DFT results

When antifluorite K2Se (Fm-3m) is calculated with GGA-PBEsol (remark: doubtful), the harmonic mean of the directional hole effective masses is 2.796 m_0.
When In0.5Al0.5P (zincblende random alloy, F-43m) is measured, the smallest direct gap is 2.6 eV (film, low-temperature optical absorption). When tetragonal AlInP2 (aluminum indium phosphide) (P-4m2) is calculated with GGA-PBE, the calculated energy band gap is 1.57 eV.